| Crystal | Symmetry | System | Theory | Remark | Result |
|---|---|---|---|---|---|
| Ba-Ti-Ga compound BaTi3Ga5 | Pmma | - | DFT-r2SCAN | - | formation energy -0.48 eV atom⁻¹ |
| rubidium uranium sulfide (Rb2US4) | I4/mmm | - | r2SCAN shifted to the HSE06 gap + spin-orbit coupling | - | refractive index in the long-wavelength limit 2.61; electronic part of the relative permittivity (εel) 6.82; refractive index at 589 nm 2.62; double refraction at long wavelengths 0.314; birefringence Δn at 589 nm 0.267; direct absorption onset at α = 1 μm⁻¹ 1.16 eV |
| ZnGa2O4 | Imma | N on O's site, site 8i at 0.24 0.25 1.0 | r2SCAN with HSE06 band edges | - | ZPL for capture of a valence-band hole (initial charge state -1) 1.81 eV; lattice relaxation energy for hole capture by the -1 charge state 0.65 eV; mean energy of the phonons coupled to hole capture by a centre of charge -1 49 meV; S (Huang–Rhys, lower bound) for h⁺ capture at q = -1 13.2; classical barrier for nonradiative hole capture in charge state -1 0.52 eV; emission peak energy for radiative hole capture in charge state -1 1.16 eV |
| manganese iron germanide (Mn2FeGe) | F-43m | - | r2SCAN + spin-orbit coupling | - | magneto-crystalline anisotropy energy density K_MCA 1.01 MJ/m³; magneto-crystalline anisotropy energy E_MCA 0.11 meV per magnetic atom |
| Zr15V2W31O128 | R3 | - | DFT-r2SCAN | - | magnetic moment per atom 0.00 μB/atom |
| actinium bismuth sulfide (AcBi3S6) | P21/m | Pb_Bi, site 2e at 0.06 0.25 0.16, in the growth that favours it most | r2SCAN+rVV10 with HSE06 band edges | - | defect formation energy ΔHD,q (q = -1, EF = EV) 1.33 eV |
| Pr-Pt-In compound PrPt4In | F-43m | (111)-oriented surface | DFT-r2SCAN | - | surface energy σ 1.33 J/m^2 |
| yttrium tantalum iridium antimonide (YTaIr2Sb2) | Pmn21 | - | DFT-r2SCAN | - | bulk modulus B 144 GPa |
| YBO2Te | Cmc21 | - | r2SCAN shifted to the HSE06 gap | - | refractive index na at 589 nm 2.66; refractive index n along [010] at λ = 589 nm 2.11; n (E ∥ c, λ = 589 nm) 2.19 |
| Ba4OF6 | P42/nmc | - | DFT-r2SCAN | - | cell volume per atom 21.5 Å³/atom |
| Zr-Au-In compound Zr3Au2In | P4/mmm | V_Zr^{×} (next to 8 Au and 4 Zr), 24-atom cell | HSE12s | - | DOS near EF (about ±0.4 eV) 0.741 states/eV per atom |
| double perovskite La2ZnPtO6 | - | - | a hybrid's calculation of manganese's light (HSE06 ΔSCF on r2SCAN+U's structure, scaled to measurement) | - | emission energy Eem of Mn²⁺ 1.487 eV |
| ZrO2 | Pca21 | Fe on Zr's site, in the growth that favours it most | r2SCAN with HSE06 band edges | - | defect formation energy ΔHD,q (q = +4, EF = EV) 0.02 eV; defect formation energy ΔHD,q (q = +3, EF = EV) 0.01 eV; defect formation energy ΔHD,q (q = 0, EF = EV) 2.07 eV; defect formation energy ΔHD,q (q = -1, EF = EV) 3.46 eV; defect formation energy ΔHD,q (q = -2, EF = EV) 7.04 eV |
| calcium scandium vanadium oxide (CaSc2VO6) | P1 | - | r2SCAN+U shifted to the HSE06 gap | - | refractive index in the long-wavelength limit 2.04; electronic part of the relative permittivity (εel) 4.17; refractive index at 589 nm 2.09; double refraction at long wavelengths 0.105; birefringence Δn at 589 nm 0.114; V-number 26 |
| barium lanthanum tantalum oxide (Ba2LaTaO6) | R-3 | Sr_La, 1 in 4 | optB88-vdW | doubtful: it includes the strain energy of another functional's geometry | substitutional energy 3.22 eV |
| NaAcPo2 | R-3m | at 300 K | r2SCAN+rVV10 | - | frequency at which the normalised accumulated lattice thermal conductivity reaches 50% 33 cm^-1; frequency at which the normalised accumulated lattice thermal conductivity reaches 90% 71 cm^-1 |